DFT results

Calculations on a Sn atom occupying a Si lattice site in zinc-blende SiGe (F-43m) (1 in every 16 substituted) with DFT (PBEsol) yield a lattice parameter a of 5.589 Å, an average of the 4 shortest interatomic distances from the doping site of 2.584 Å and a relative change in mean atomic volume of 1.744 %.

Calculations on Heusler NbRu2Al (under 6 GPa) with DFT (PBEsol) yield a lattice parameter a of 6.077 Å, a ρ of 9.530 g/cm3, an average nearest-neighbor distance of 2.631 Å, a min. Nb–1NN distance of 2.631 Å, a longest Nb–X distance (X = first-shell neighbor) of 2.631 Å and a ΔV/V of -2.251 %. Experimentally, NbRu2Al (Fm-3m) at ambient pressure has a = 6.15 Å (295 K, powder X-ray diffraction).